Calculated properties

With PET-OMat-S+D3(BJ) (machine-learned potential), we obtain for a 2D sheet of PbF4 (space group I4/mmm, no. 139) (1 layer thick) a cleaving energy of 0.33 J/m^2.
In experiments on ZnTe (F-43m), the electron mass is 0.13 m_e. With PBE+D4, we obtain for zinc-blende ZnTe a me* of 0.09 mₑ.
With HSE06, we obtain for GaRuO4 (space group P21/c) a calculated minimum direct energy gap of 1.81 eV and a ρ_calc of 6.33 g/cm^3.
Calculations on WMn4Ni (space group P4/mmm) with r2SCAN yield a total magnetic moment per atom of 0.44 μ_B/atom.